DFT results

Task: estimate the r²SCAN result for PuNi3-type GdFe3.
Answer: energy above the ground-state hull 0.0 meV atom⁻¹, energy of cohesion 4.51 eV per atom, electronic density of states at the Fermi level N(E_F) 0.69 per eV per atom, bare linear specific-heat coefficient γ_b 6.52 mJ/(mol K²) and crystal density 8.45 g/cm³

Task: estimate the r²SCAN result for CaPd7Au4 (P-1, triclinic).
Answer: energy above the ground-state hull 21 meV atom⁻¹, energy of cohesion 3.96 eV per atom, electronic density of states at the Fermi level N(E_F) 0.37 per eV per atom, bare linear specific-heat coefficient γ_b 10.4 mJ/(mol K²), crystal density 13.26 g/cm³ and E_form (SOC) -0.261 eV per atom

Task: estimate the PET-OMAD-S (machine-learned potential) result for ordered BeS0.5Se0.5 (I-42d, tetragonal).
Answer: lowest zone-centre optic mode frequency (negative when imaginary) 153.7 cm-1, average linear CTE at 300 K 6.339 ×10⁻⁶ K⁻¹, Grüneisen parameter at 300 K 0.781, C_p at 300 K 38.16 J/(mol K) and entropy at 298.15 K 37.50 J/(mol K)

Q: What does r²SCAN give for Mg2MoRh5B2 (P4/mbm)?
A: The energy above the ground-state hull is 51 meV atom⁻¹, the energy of cohesion is 5.33 eV per atom, the electronic density of states at the Fermi level N(E_F) is 0.34 per eV per atom, the bare linear specific-heat coefficient γ_b is 8.0 mJ/(mol K²) and the crystal density is 8.61 g/cm³.

Task: estimate the r²SCAN, harmonic result for Mg2Pt (I4/mcm).
Answer: upper edge divided by lower edge of the lowest-frequency gap in the r2SCAN phonon spectrum (set to 1 without a gap) 1.07, DFT-r2SCAN zero point energy 34.0 meV atom⁻¹ and r²SCAN-calculated S_vib at 298 K 96.6 J/(mol K)

Task: estimate the r²SCAN result for Sr2Ag7Al12 (P-6, hexagonal).
Answer: energy above the ground-state hull 57 meV atom⁻¹, energy of cohesion 3.31 eV per atom, electronic density of states at the Fermi level N(E_F) 0.34 per eV per atom, bare linear specific-heat coefficient γ_b 16.8 mJ/(mol K²) and crystal density 5.22 g/cm³

Q: What does r²SCAN, harmonic, at constant volume give for YMgCu4 (F-43m, cubic)?
A: The harmonic phonon specific heat C_ph at 298 K using the r2SCAN functional is 141.6 J/(mol K).

Task: estimate the r²SCAN result for Nb4VRu (P4/mmm, tetragonal).
Answer: energy above the ground-state hull 68 meV atom⁻¹, energy of cohesion 6.25 eV per atom, electronic density of states at the Fermi level N(E_F) 0.83 per eV per atom, bare linear specific-heat coefficient γ_b 11.76 mJ/(mol K²) and crystal density 8.79 g/cm³

Q: What does r²SCAN+rVV10 give for CsCl-type ThBi?
A: The energy above the ground-state hull is 77 meV atom⁻¹, the energy of cohesion is 5.13 eV per atom, the electronic density of states at the Fermi level N(E_F) is 0.55 per eV per atom, the bare linear specific-heat coefficient γ_b is 2.60 mJ/(mol K²), the crystal density is 12.04 g/cm³ and the E_form (SOC) is -0.665 eV per atom.

Q: What does r²SCAN give for PdBe5 (F-43m, cubic)?
A: The energy above the ground-state hull is 0.0 meV atom⁻¹, the energy of cohesion is 4.17 eV per atom, the electronic density of states at the Fermi level N(E_F) is 0.15 per eV per atom, the bare linear specific-heat coefficient γ_b is 2.22 mJ/(mol K²) and the crystal density is 4.72 g/cm³.
In experiments on PdBe5 (phase not stated), the density is 4.67 g/cm³ (X-ray density).

Task: estimate the PET-OMAD-S (machine-learned potential) result for PbMgSeTe (R3m, rhombohedral).
Answer: lowest zone-centre optic mode frequency (negative when imaginary) 65.22 cm-1, average linear CTE at 300 K 18.27 ×10⁻⁶ K⁻¹, in-plane (⊥ c) coefficient of linear thermal expansion at 300 K 23.82 ×10⁻⁶ K⁻¹, c-axis coefficient of thermal expansion (CTE) at 300 K 7.164 ×10⁻⁶ K⁻¹, Grüneisen parameter at 300 K 1.763 and C_p at 300 K 100.04 J/(mol K)

Q: What does r²SCAN give for Y3Mg3Zn2Al (P-62m, hexagonal)?
A: The energy above the ground-state hull is 39 meV atom⁻¹, the energy of cohesion is 2.97 eV per atom, the electronic density of states at the Fermi level N(E_F) is 0.71 per eV per atom, the bare linear specific-heat coefficient γ_b is 14.94 mJ/(mol K²) and the crystal density is 3.98 g/cm³.

Q: What does PBEsol+DMFT give for Rh2AgZn3 (P4/mmm, tetragonal)?
A: The Sommerfeld coefficient is 3.462 mJ/(mol K²).

Task: estimate the r²SCAN result for FeRh2B (Pnma, orthorhombic).
Answer: energy above the ground-state hull 39 meV atom⁻¹, energy of cohesion 5.73 eV per atom, electronic density of states at the Fermi level N(E_F) 0.43 per eV per atom, bare linear specific-heat coefficient γ_b 4.08 mJ/(mol K²) and crystal density 9.51 g/cm³

Task: estimate the r²SCAN result for Mn2PdTe4 (C2/m, monoclinic).
Answer: energy above the ground-state hull 71 meV atom⁻¹, energy of cohesion 3.22 eV per atom, electronic density of states at the Fermi level N(E_F) 0.42 per eV per atom, bare linear specific-heat coefficient γ_b 7.00 mJ/(mol K²), crystal density 7.01 g/cm³ and E_form (SOC) -0.414 eV per atom

Q: What does r²SCAN give for BaFeIrP2 (I-4m2, tetragonal)?
A: The energy above the ground-state hull is 30 meV atom⁻¹, the energy of cohesion is 5.00 eV per atom, the electronic density of states at the Fermi level N(E_F) is 0.70 per eV per atom, the bare linear specific-heat coefficient γ_b is 8.20 mJ/(mol K²), the crystal density is 7.58 g/cm³ and the E_form (SOC) is -0.876 eV per atom.

Task: estimate the ab initio molecular dynamics (r²SCAN, at a learned potential's melting point) result for LaRhGe3 (I4mm, tetragonal).
Answer: enthalpy of fusion from ab initio molecular dynamics 165.5 kJ/mol, ΔV_fus/V_solid 10.3 %, solid-phase volume V_s at the calculated T_m (AIMD) 20.88 Å3/atom, mass density of the liquid phase from first-principles molecular dynamics at the computed melting point 6.63 g/cm³, atom-averaged self-diffusivity of the melt at the predicted melting point from first-principles molecular dynamics 2.1 10⁻⁵ cm²/s and DFT-MD melt DOS(E_F) at the computed melting point 0.52 per eV and atom

Q: What does r²SCAN, harmonic, at constant volume give for Co3Be2B (Cmcm, orthorhombic)?
A: The harmonic phonon specific heat C_ph at 298 K using the r2SCAN functional is 113.4 J/(mol K).

Task: estimate the PBEsol+DMFT result for NiRu3Co2 (Amm2) (+3% biaxial strain in the (100) plane).
Answer: Sommerfeld coefficient 38.610 mJ/(mol K²)

Task: estimate the r²SCAN result for Mg3Ag2Ga3 (Cmcm, orthorhombic).
Answer: energy above the ground-state hull 53 meV atom⁻¹, energy of cohesion 2.54 eV per atom, electronic density of states at the Fermi level N(E_F) 0.33 per eV per atom, bare linear specific-heat coefficient γ_b 6.24 mJ/(mol K²) and crystal density 5.47 g/cm³

Task: estimate the r²SCAN result for L12 TiIr3 (Pm-3m, cubic).
Answer: isochoric molar heat capacity at 50 K 25.6 J/(mol K), isochoric molar heat capacity at 100 K 64.0 J/(mol K), isochoric molar heat capacity at 200 K 88.4 J/(mol K), isochoric molar heat capacity at 298 K 94.4 J/(mol K), isochoric molar heat capacity at 600 K 98.4 J/(mol K) and isochoric molar heat capacity at 1000 K 99.2 J/(mol K)

Task: estimate the r²SCAN result for La2IrAgC (P4/mmm).
Answer: energy above the ground-state hull 0.0 meV atom⁻¹, energy of cohesion 5.61 eV per atom, electronic density of states at the Fermi level N(E_F) 0.36 per eV per atom, bare linear specific-heat coefficient γ_b 4.20 mJ/(mol K²), crystal density 8.71 g/cm³ and E_form (SOC) -0.520 eV per atom

Task: estimate the r²SCAN result for CrFeP (Pnma, orthorhombic).
Answer: V(300 K) 11.58 Å3/atom, density ρ at T = 300 K 6.63 g/cm³, static bulk modulus 182 GPa, modulus of hydrostatic compression at a temperature of 0 K 177 GPa, modulus of hydrostatic compression at a temperature of 300 K 173 GPa and heat capacity at constant pressure (T = 300 K) 63.9 J/(mol K)
Measurements on it find a volume of 11.55 Å³/atom (diffraction).

Q: What does r²SCAN give for YSc2S3 (P-3m1, trigonal)?
A: The energy above the ground-state hull is 23 meV atom⁻¹, the energy of cohesion is 5.65 eV per atom, the electronic density of states at the Fermi level N(E_F) is 0.49 per eV per atom, the bare linear specific-heat coefficient γ_b is 6.96 mJ/(mol K²) and the crystal density is 4.05 g/cm³.